DFT results

Ba2AsCl (0001) surface in R-3m | HSE06, as a correction to r²SCAN+rVV10 (remark: about 0.6 eV less on a face of like energy) | surface HSE06 ionization potential 4.20 eV | electron affinity χ of the lowest-energy surface calculated with HSE06 2.51 eV
Cs2MgGeTe2Se2 in P-421m, (110) surface | HSE06, as a correction to r²SCAN+rVV10 | surface HSE06 ionization potential 3.47 eV | electron affinity χ of the lowest-energy surface calculated with HSE06 1.40 eV
Ge4Se7F2 (001) surface in C2 | HSE06, as a correction to r²SCAN+rVV10 | surface HSE06 ionization potential 7.82 eV | surface HSE06 electron affinity 5.78 eV
CdTe (110) surface | HSE06, as a correction to r²SCAN+rVV10 | surface HSE06 ionization potential 5.74 eV | electron affinity χ of the lowest-energy surface calculated with HSE06 4.16 eV [lab value: surface ionisation energy 5.8 eV ((110) face); CdTe (F-43m): surface electron affinity 4.28 eV]
HgCd2SeS2 (100) surface in Cmc2_1 | HSE06, as a correction to r²SCAN+rVV10 | surface HSE06 ionization potential 6.34 eV | surface HSE06 electron affinity 4.95 eV
Cs2Pb2(CO3)TeF2 (11-22) surface in P-6m2 | HSE06, as a correction to r²SCAN (remark: about 0.7 eV less on a face of like energy) | surface HSE06 ionization potential 4.05 eV | surface HSE06 electron affinity 2.14 eV